Computed values

formula & space group & system & functional & remark & result & expt. \\
\hline
Sr2Hf3S8 & C2/m & - & r2SCAN+rVV10 & - & S_vib(50 K) 51 J/(mol K); S_vib(100 K) 143 J/(mol K); S_vib(200 K) 303 J/(mol K); S_vib(298 K) 416 J/(mol K); S_vib(600 K) 632 J/(mol K); S_vib(1000 K) 796 J/(mol K) & - \\
ScNi4Si3 & Amm2 & - & PET-MAD, harmonic, on a structure that the potential relaxed and DFT didn't & - & upper-to-lower edge frequency ratio of the lowest phonon band gap (machine-learning potential, 1 if no gap) 1.03; zero-point energy from a machine-learned potential 45.8 meV/atom; MLIP vibrational entropy S_vib at 298 K 196.0 J/(mol K) & - \\
Ni3Sn-type Ni3In & - & - & PBEsol+DMFT & - & Sommerfeld constant 26.840 mJ/(mol K²) & Sommerfeld coefficient = 51.6 mJ/(mol K²) (with the phonons' share taken from Ni₃Sn, at a low temperature, from the heat capacity, on a sintered polycrystal) \\
Rh3PtCu & R3m & at a pressure of 2.5 GPa & PBEsol+DMFT & - & Sommerfeld constant 18.905 mJ/(mol K²) & - \\
Ti2TaV3C4 & P-3m1 & at a pressure of 4 GPa & PBEsol+DMFT & - & Sommerfeld constant 22.38 mJ/(mol K²) & - \\
amorphous silicon-hydrogen (79 at.% Si and 21 at.% H, density 2.191 g/cm³) & - & - & r2SCAN+rVV10 & a learned potential made the glass & vibrational entropy at 300 K 2.12 k_B per atom; ZPVE 90.5 meV/atom & - \\
Ti2InN MAX phase & - & - & PBEsol+DMFT & - & Sommerfeld constant 6.748 mJ/(mol K²) & - \\
Mn2Rh6B & Fm-3m & - & r2SCAN & - & E_hull 13 meV/atom; cohesive energy E_c 5.35 eV/atom; D(E_F) 0.72 per eV per atom; band-structure Sommerfeld coefficient γ_band 15.21 mJ/(mol K²); ρ 10.18 g/cc & - \\
Ta3W4Mo & Pmm2 & - & PBEsol+DMFT & - & Sommerfeld constant 14.832 mJ/(mol K²) & - \\
Be2SiO4 & R-3 & - & a learned potential, quasi-harmonic to first order, at constant pressure, on a structure that the potential relaxed and DFT didn't & - & heat capacity at constant pressure at 300 K by a learned potential 94.5 J/(mol K) & heat capacity = 22.84 cal/(mol K) (phenacite, 298 K) \\
MgSiF6 & R-3 & - & a learned potential, harmonic, at constant volume, without any electrons' part, on a structure that the potential relaxed and DFT didn't & - & harmonic heat capacity at 298 K by a learned potential 144.0 J/(mol K) & - \\
MoN & P6_3/mmc & at a pressure of 4.5 GPa & PBEsol+DMFT & - & Sommerfeld constant 1.884 mJ/(mol K²) & - \\
NiAl14 & P4_2/mnm & - & r2SCAN & - & E_hull 107 meV/atom; cohesive energy E_c 3.67 eV/atom; D(E_F) 0.40 per eV per atom; band-structure Sommerfeld coefficient γ_band 14.0 mJ/(mol K²); ρ 3.10 g/cc & - \\
Sc4Cu2In5 & P2/m & - & r2SCAN & - & E_hull 20 meV/atom; cohesive energy E_c 3.71 eV/atom; D(E_F) 0.49 per eV per atom; band-structure Sommerfeld coefficient γ_band 12.6 mJ/(mol K²); ρ 6.41 g/cc & - \\
LaAgGa2Al & I-4m2 & - & r2SCAN & - & E_hull 0.0 meV/atom; cohesive energy E_c 3.78 eV/atom; D(E_F) 0.25 per eV per atom; band-structure Sommerfeld coefficient γ_band 2.95 mJ/(mol K²); ρ 6.71 g/cc & - \\
TlAgBiBr6 & P-31c & - & r2SCAN+rVV10 & - & E_hull 54 meV/atom; cohesive energy E_c 2.54 eV/atom; D(E_F) 0.61 per eV per atom; band-structure Sommerfeld coefficient γ_band 12.96 mJ/(mol K²); ρ 5.66 g/cc; heat of formation with spin-orbit effects included -0.594 eV/atom & - \\
NaZn3(CO3)4 & R32 & - & r2SCAN & - & E_hull 40 meV/atom; cohesive energy E_c 5.03 eV/atom; D(E_F) 0.26 per eV per atom; band-structure Sommerfeld coefficient γ_band 12.2 mJ/(mol K²); ρ 3.75 g/cc & - \\
Sr6NiPt & P312 & - & PBEsol+DMFT & - & Sommerfeld constant 4.528 mJ/(mol K²) & - \\
(100) MgVGe surface & P4/nmm & 3.8 Å thick film & PBEsol+DMFT & - & Sommerfeld constant 13.581 mJ/(mol K²) & - \\
Sr12Zn2Co6O25 & C2/m & - & a learned potential, quasi-harmonic to first order, at constant pressure, on a structure that the potential relaxed and DFT didn't & - & heat capacity at constant pressure at 300 K by a learned potential 954 J/(mol K) & - \\
Gd4Ru6O19 & I23 & - & r2SCAN & - & E_hull 80 meV/atom; cohesive energy E_c 5.73 eV/atom; D(E_F) 0.19 per eV per atom; band-structure Sommerfeld coefficient γ_band 13.3 mJ/(mol K²); ρ 7.55 g/cc & - \\
PbBiOF3 & P4/nmm & - & r2SCAN, harmonic, at constant volume & - & isochoric heat capacity at 298 K from r2SCAN harmonic lattice dynamics 138.0 J/(mol K) & - \\
Ca7La4Ge6 & C2/m & - & r2SCAN & - & E_hull 71 meV/atom; cohesive energy E_c 3.86 eV/atom; D(E_F) 0.21 per eV per atom; band-structure Sommerfeld coefficient γ_band 8.3 mJ/(mol K²); ρ 4.22 g/cc & - \\
SrIrTeO6 & P312 & - & r2SCAN & - & S_vib(50 K) 15.3 J/(mol K); S_vib(100 K) 50.4 J/(mol K); S_vib(200 K) 119.7 J/(mol K); S_vib(298 K) 180.0 J/(mol K); S_vib(600 K) 313.2 J/(mol K); S_vib(1000 K) 422.1 J/(mol K) & - \\